Formula  Symmetry  System  measured  Method  Remark  Theoretical energy gap [eV]
La2NiPdZn  #8  -  -  HSE12  -  0.00
CrSi2  #70  -  CrSi2 (P6222): band gap 0.35 eV  r²SCAN  -  0.12
MnCrTi3(PO4)6  #1  -  -  HSE  -  1.66
Maddrell's salt (NaPO3)  P21/c  -  -  HSE  -  7.22
Dy2SnS5  #55  -  -  HSE  4f levels left out  0.97
Tl2Cr3Te6  C2/m  -  -  HSE  -  0.00
CaPb2Te3  P-3m1  (10-10) surface, 11.8 Å film  -  GGA-PBEsol  -  0.81
BaAg8Se6  #148  -  -  HSE  -  0.00
Nb6VPt  #200  -  -  HSE  -  0.00
PaSbTe  #129  -  -  HSE  -  0.00
Ga6AlInAs7Sb  #8  -  -  HSE  -  1.02
ZnNiF4  #2  -  -  r2SCAN+U  -  4.25
YTiSi2O7  C2  -  -  HSE  -  3.27
pyrite-type OsO2  -  -  -  HSE  -  0.00
Sb4O2TeSeS2  #8  -  -  HSE06+D3  -  1.22
CaScH5  #15  -  -  HSE  -  2.13